crystal	space group	case	theory	remark	result	measured
Ag1 Ga1 O2	R3m	-	DFT (r2SCAN)	has imaginary modes; without LO-TO splitting	top optical phonon 622 cm-1	Ag1 Ga1 O2 (3-layer polytype, R-3m): highest zone-centre phonon = 674 cm⁻¹ (powder, Raman)
Be1 Cd1 Te2	Pmn21	-	r2SCAN+rVV10 and r2SCAN	signs depend on the cell's orientation	piezoelectric stress coefficient (e15) 0.04 C/m²; piezoelectric stress coefficient (e24) 0.06 C/m²; piezoelectric stress coefficient (e31) -0.03 C/m²; piezoelectric stress coefficient (e32) -0.05 C/m²; piezoelectric stress coefficient (e33) -0.05 C/m²	-
InI	Fm-3m	on the lattice of InAt	DFT-PBEsol	-	calculated smallest direct gap 0.980 eV	-
C22H18O8Zn	C2	-	r2SCAN+rVV10 shifted to the HSE06 gap	-	onset of direct absorption at 1 per μm 3.12 eV; calculated onset above band gap 0.01 eV; onset of direct absorption at 10 per μm 3.14 eV; direct absorption at 589 nm 0.00 per μm; efficiency of an ideal solar cell 0.5 μm thick by direct absorption 3.3 %	-
chalcopyrite MgSnAs2	-	-	r2SCAN+rVV10	-	volume 27 Å³/atom	-
Cr3 Hf1 N6 Ti2	P3m1	neutral V_Cr center (site 1 of 3), 48 atoms per supercell	hybrid DFT (HSE06)	-	density of states within about 0.4 eV of the Fermi level 0.179 states/eV per atom; spin polarisation near the Fermi level -21.92 %; net spin moment of the cell 27.48 μB; largest spin moment on one atom 2.579 μB	-
Sm3DyHo4	Pmn21	neutral Sm vacancy, site 2a at 0 0.13 0, Sm-rich	DFT (r2SCAN)	-	defect formation energy 2.0 eV	-
Cu1 F7 K1 Zr1	Cmcm	-	DFT (r2SCAN)	-	rms displacement along one axis at 298 K (K) 0.230 Å; rms displacement along one axis at 298 K (Cu) 0.100 Å; rms displacement along one axis at 298 K (Zr) 0.085 Å; rms displacement along one axis at 298 K (F) 0.129 Å	-
D022 TaPd3	I4/mmm	Re_Pd center (site 2 of 2), 3.7% Re doping	r2SCAN+SOC	-	density of states within about 0.4 eV of the Fermi level 0.463 states/eV per atom	-
As4 Au1 Cu3 Sr2	P-4m2	-	hybrid DFT (HSE06)	-	density of states within about 0.4 eV of the Fermi level 0.281 states/eV per atom	-
Br3 O1 Ta1	P42/m	-	DFT (r2SCAN)	-	bulk modulus 14 GPa	-
Ba1 Ge2 Mg6	P4/mmm	-	DFT (r2SCAN)	-	quadrupole coupling size (Ge) 61.0 MHz; highest NQR line (Ge) 10.2 MHz	-